r²SCAN + SOC predicts that CdI2-type TiCl₂ (space group P3̄m1, trigonal) has an orbital moment of Ti for a-axis magnetisation of -0.026 μB. r²SCAN+rVV10 predicts that VNi₃(101) grown on TbHg(100) has a W_sep of 4.41 J m-2, a closest atomic contact across the interface of 2.57 angstrom and a contact potential difference Φ(VNi₃) − Φ(TbHg) of 1.33 eV. r²SCAN+rVV10 gives RbFr₂SbBr₆ (space group Fm3̄m, cubic) a CBM effective mass of 0.60 m_0. r²SCAN+rVV10 gives C₂H₆ONCl (space group P2₁/m, monoclinic) a C11 of 43.6 GPa, a C12 of 3.9 GPa, a C13 of 25.3 GPa, a C22 of 22.0 GPa, a C23 of 7.0 GPa and a C33 of 51.2 GPa. Stillinger-Weber (force field) gives HgCdZn₂S₄ (space group P4̄2m, tetragonal) a bulk modulus B_0 of 76 GPa. r²SCAN+rVV10 predicts that C₂H₇BaO₈P (space group P2₁/c, monoclinic) has a barium 5p occupation number per atom of 6.0, an occupied Ba 5p band centre relative to the VBM of -9.95 eV, a hydrogen 1s occupation number per atom of 0.4, an occupied H 1s band centre relative to the VBM of -6.49 eV, a carbon 2p occupation number per atom of 2.2 and an occupied C 2p band centre relative to the VBM of -5.13 eV. r²SCAN predicts that scheelite-type MoCaO₄ (space group I4₁/a, tetragonal) has a slope of E_g(T) at 300 K from lattice expansion alone of 0.04 meV/K, a band gap shift due to zero-point lattice expansion of 7 meV and an implicit (lattice dilation) shift of E_g at 300 K from its static-lattice value of 14 meV. r²SCAN predicts that In₁₁Sr₃ (space group Immm, orthorhombic) has a vibrational Helmholtz energy A_vib at 50 K of 14 meV/atom, a vibrational Helmholtz energy A_vib at 100 K of 5 meV/atom, a vibrational Helmholtz energy A_vib at 200 K of -29 meV/atom, a vibrational Helmholtz energy A_vib at 298 K of -75 meV/atom, a vibrational Helmholtz energy A_vib at 600 K of -261 meV/atom and a vibrational Helmholtz energy A_vib at 1000 K of -568 meV/atom. BEEF-vdW predicts that GaCd₁₁Be₄Se₁₆ (space group I4̄2m, tetragonal) has a computed largest energy gap near the Fermi level of 1.024 eV and a computed energy gap between occupied and unoccupied states of 0.000 eV. r²SCAN gives BiPdLa (space group F4̄3m, cubic) (remark: signs depend on the cell's orientation) a second-harmonic generation coefficient d14 of -542 pm/V. r²SCAN predicts that IrEuGe₂ (space group Cmcm, orthorhombic) has a mean Bader effective charge Q_B of Eu of 1.42 e, a mean Bader effective charge Q_B of Ir of -1.24 e and a mean Bader effective charge Q_B of Ge of -0.09 e. r²SCAN predicts that AuBe5-type ZrNi5 (space group F-43m) has a lowest q = 0 optical phonon frequency ν_opt (minus sign if imaginary) of 105.4 cm^-1. r²SCAN predicts that InAu₃Ag₂ (space group Pmmn, orthorhombic) has an electronic density of states N(E_F) with SO coupling of 0.28 per eV per atom. vdW-DF predicts that B1 YN (+1% biaxial strain in the (001) plane) has a lowest q = 0 optical phonon frequency ν_opt (minus sign if imaginary) of 160.0 cm^-1. r²SCAN gives MnTiP (space group Pnma, orthorhombic) a ρλ along the worst axis of 66.0 ×10⁻¹⁶ Ω m² and a transport spin polarization P_t of -55 %. r²SCAN gives FeCr₂N (space group Cmcm, orthorhombic) a chromium 3d occupation number per atom of 4.8, an E_F-referenced center of mass of the occupied Cr 3d partial DOS of -2.72 eV, an iron 3d occupation number per atom of 6.6, an E_F-referenced center of mass of the occupied Fe 3d partial DOS of -3.31 eV, a nitrogen 2p occupation number per atom of 4.2 and an E_F-referenced center of mass of the occupied N 2p partial DOS of -6.04 eV. LDA gives CdHgZn2Te4 (space group P-4m2) (remark: doubtful: it includes the strain energy of another functional's geometry) a formation energy from the elements of -0.3 eV/atom. r²SCAN gives GaY₆P₂Se₃ (space group C2/m, monoclinic) a reflectance (λ = 450 nm) of 27 %, a reflectance (λ = 550 nm) of 24 %, a reflectance (λ = 633 nm) of 30 % and a reflectance (λ = 650 nm) of 32 %. r²SCAN predicts that the (101) facet of Mo₆LaSe₄S₄ (space group P1, triclinic) (outermost layer S, subsurface Se and Mo) has a workfunction of 5.1 eV. r²SCAN gives Ga₄Mg₄La₅ (space group I4/m, tetragonal) (remark: elastically unstable) a theoretical density of 5.13 g/cm³. r²SCAN+U gives MgMn4O8 (space group R-3m) a density of states effective mass for electrons of 2.8 m_0, a N_C (300 K) of 1.2e+20 per cm³, a CB1–CB2 separation within the CBM spin channel of 0.01 eV, an energy separation to the opposite-spin conduction band minimum of 0.52 eV, an effective mass of a hole (m*_h) of 2.7 m_0 and a m*_DOS,h of 4.7 m_0. As measured, NbON (P21/c) has an optical gap of 2.1 eV (at an unstated temperature, on a film) and a band gap of 2.1 eV (film). HSE06 predicts that NbON (space group P1, triclinic) has a computed direct band gap of 2.75 eV and a computed E_g^SOC of 2.60 eV. r²SCAN+rVV10 gives Cu₂TlCs₂Cl₆ (space group C2/m, monoclinic) an electronic density of states N(E_F) with SO coupling of 0.60 per eV per atom. r²SCAN predicts that AuSr₂F₆ (space group Cmce, orthorhombic) (at 300 K) has a κ_L along a in a single 100 nm grain of 1.8 W/m-K, an intragrain lattice thermal conductivity along b for a grain size of 100 nm of 2.5 W/m-K and a lattice thermal conductivity along the c axis within a single 100 nm grain of 2.4 W/m-K. r²SCAN+rVV10 gives HfW₂(100) grown on MgS(100) a closest atomic contact across the interface of 2.57 angstrom and an interfacial dipole energy of 1.08 eV. r²SCAN gives PtPdMg₄Si₂ (space group P6̄m2, hexagonal) a computed energy band gap of 0.0 eV. r²SCAN gives Sn₄IrCo (space group P4/mmm, tetragonal) a volume per atom of 20 Å³/atom. r²SCAN predicts that Al₂GaFe₅ (space group I4/mmm, tetragonal) has an ε″ (interband, 0.5 eV) of 86, an ε″ (interband, 0.75 eV) of 41, an ε″ (interband, 1 eV) of 25, an ε″ (interband, 1.25 eV) of 18, an ε″ (interband, 1.5 eV) of 16 and an ε″ (interband, 2 eV) of 15. HSE06 gives the (010) surface of CdZn2S3 (space group Cc) (ending in CdZnS over S, from the bulk band edges) a surface ionization potential (IP) of 6.7 eV. r²SCAN predicts that Pt₄IrNb₅ (space group P4/mmm, tetragonal) has a Nb 4d partial density of states at the Fermi level per eV per Nb atom of 0.79, an Ir 5d partial density of states at the Fermi level per eV per Ir atom of 0.31 and a Pt 5d partial density of states at the Fermi level per eV per Pt atom of 0.27. mBJ predicts that trigonal Se (+3% shear strain between [11-20] and [0001]) (remark: doubtful: the result may owe much to the strain of another method's geometry) has a photon energy at which the absorption coefficient reaches 10 μm⁻¹ of 2.621 eV. r²SCAN gives Co₁₁Tm₃B₄ (space group P6/mmm, hexagonal) a minimum Co–B interatomic distance of 2.03 angstrom, a shortest Co–Co distance of 2.40 angstrom and a minimum Tm–Co interatomic distance of 2.86 angstrom.